| compound | symmetry | case | functional | remark | result | experiment |
|---|---|---|---|---|---|---|
| InSe | Pnnm | - | HSE06 with spin-orbit coupling | - | difference between the direct and fundamental band gaps (HSE06+SOC) 0.69 eV; spin–orbit lowering of the HSE06 gap E_g 0.01 eV | - |
| RbFeZrS3 | Cmcm | - | r²SCAN | - | average Bader charge of Rb 0.83 e; average Bader charge of Fe 0.80 e; average Bader charge of Zr 2.04 e; average Bader charge of S -1.22 e | - |
| fcc Ni | - | ε_biax = +1.5% in the (110) plane, all other strains zero | DFT-LDA | - | density of electronic states g(E) within roughly 0.2 eV on either side of the Fermi level 1.703 states/eV per atom; mean Fermi speed 2.793 10⁵ m/s; spin polarization ratio near the Fermi energy -79.21 %; maximum local spin moment 0.613 Bohr magnetons; magnetocrystalline anisotropy energy (MAE, easy axis positive) 0.016 meV per atom; K_MCA (> 0 for an easy axis) 0.253 MJ/m³ | unstrained Ni (fcc, Fm-3m): ordered moment = 0.6 μB (for Ni, 0 K, neutron diffraction), magnetic anisotropy constant = -0.0045 MJ/m³ (300 K) |
| ordered TiCoIrGa0.5Al0.5 | P-4m2 | - | r²SCAN | - | computed SOC-corrected band gap 0.00 eV | - |
| spinel ZnIn2O4 | Fd-3m | oxygen-site chlorine (Cl_O) | HSE | - | charge-state transition level (+1/0) referenced to the VBM 2.92 eV; charge-state transition level (+1/0) under the CBM 0.03 eV | - |
| LiPoO2Br | P21/m | - | r²SCAN | - | average volume per atom 19 Å^3/atom | - |
| Ba2PdAuAl4 | Amm2 | - | r²SCAN | - | ħω_p 3.77 eV; root-mean-square Fermi velocity 5.23 ×10⁵ m/s; electrical resistivity times electron MFP 19.3 ×10⁻¹⁶ Ω m²; minimum plasma frequency 2.84 eV; largest principal plasma frequency 4.38 eV; resistivity scaling figure of merit ρλ for the best axis 14.7 ×10⁻¹⁶ Ω m² | - |
| NaUO(PO4) | C2/c | - | r2SCAN+U | - | average volume per atom 15 Å^3/atom | - |
| amorphous Al39Ba25Zr20Si16 oxide | - | - | r2SCAN+rVV10 | a learned potential made the glass | dens. 4.13 g/cm3 | - |
| K3GaH2F4 | C2/m | - | GGA-PBEsol | - | lowest zone-centre optic mode frequency (negative when imaginary) 46.77 cm⁻¹; average high-frequency dielectric constant 2.304; isotropically averaged refractive index n(λ → ∞) 1.518 | - |
| YCuSnSe2S | Cc | - | r²SCAN | - | ΔE_f -1.1 eV atom⁻¹ | - |
| Mg2PdO4 | Imma | - | r²SCAN | - | average Bader charge of Mg 1.75 e; average Bader charge of Pd 1.48 e; average Bader charge of O -1.24 e | - |
| Pd2HgPb | Fm-3m | - | r²SCAN | - | mass per unit volume 13.70 g/cm3; energy above the convex hull of competing phases 56 meV per atom; cohesive energy E_c 3.07 eV atom⁻¹; density of states at the Fermi level 0.31 per eV per atom | - |
| MoGa12 | Im-3m | - | r²SCAN | - | average volume per atom 18 Å^3/atom | - |
| GeSbAsSe5 | C2 | - | r2SCAN+rVV10 | - | average volume per atom 27 Å^3/atom | - |
| c-BN | - | -1% strain applied along the [001] axis | non-SCC DFTB (tight binding) | - | average volume per atom 6 Å^3/atom | unstrained BN (F-43m): volume = 5.91 Å³/atom (diffraction) |
| Ni3Cu2Si2 | R-3m | - | r²SCAN | - | volume-normalized absorption cross section of a small nanosphere in water (400–700 nm) 22 μm²/μm³; volume-normalized absorption cross section of a small nanosphere in water (700–1350 nm) 5.7 μm²/μm³ | - |
| NiCo3Te8 | R-3m | - | r2SCAN+rVV10 | - | D(E_F) with spin-orbit interaction 0.37 per eV per atom | - |
| Sr2ZrTe4 | Pbam | (011) surface, ending in Te over Sr, from the bulk band edges | r2SCAN+rVV10 | - | E_vac − E_CBM 3.9 eV | - |
| ordered CdTe0.75Se0.25 | R3m | hydrogen at an interstitial site (H_i), in the growth environment that most promotes this defect | r2SCAN+rVV10 with HSE06 band edges | - | formation energy at the VBM for charge state +1 0.99 eV; formation energy at the VBM for charge state -1 2.93 eV | - |
| Zr5Si3 (10-10)/Ca3PN (110) | - | - | r2SCAN+rVV10 | this method failed a lab check: work of separation | ideal work of separation 1.51 J/m^2 | - |
| D03 Fe3Ge | - | -1.2% strain applied along the [111] axis | PBEsol+DMFT | - | largest persistent d-electron local moment in the paramagnet 2.404 Bohr magnetons; maximum short-time (τ = 0) d-shell moment 2.646 Bohr magnetons | - |
| SnHfO3 | R3m | - | GGA-PBEsol | - | hole effective mass m_h* harmonically averaged over directions 0.908 m₀; G_H 54.05 GPa; Young's modulus E in the Hill approximation 142.2 GPa; largest normal-mode wavenumber at the simulation cell's Brillouin-zone center 791.9 cm⁻¹; isotropic Poisson ratio (VRH) 0.316; longitudinal wave speed c_L in a polycrystal 4.989 km/s | - |
| Ba2CaPd3O6 | Fmmm | La on Ca's site, in the growth that favours it most | r2SCAN with HSE06 band edges | further charges may be stable | formation energy at the VBM for charge state +1 -0.43 eV; formation energy at the VBM for charge state 0 1.53 eV | - |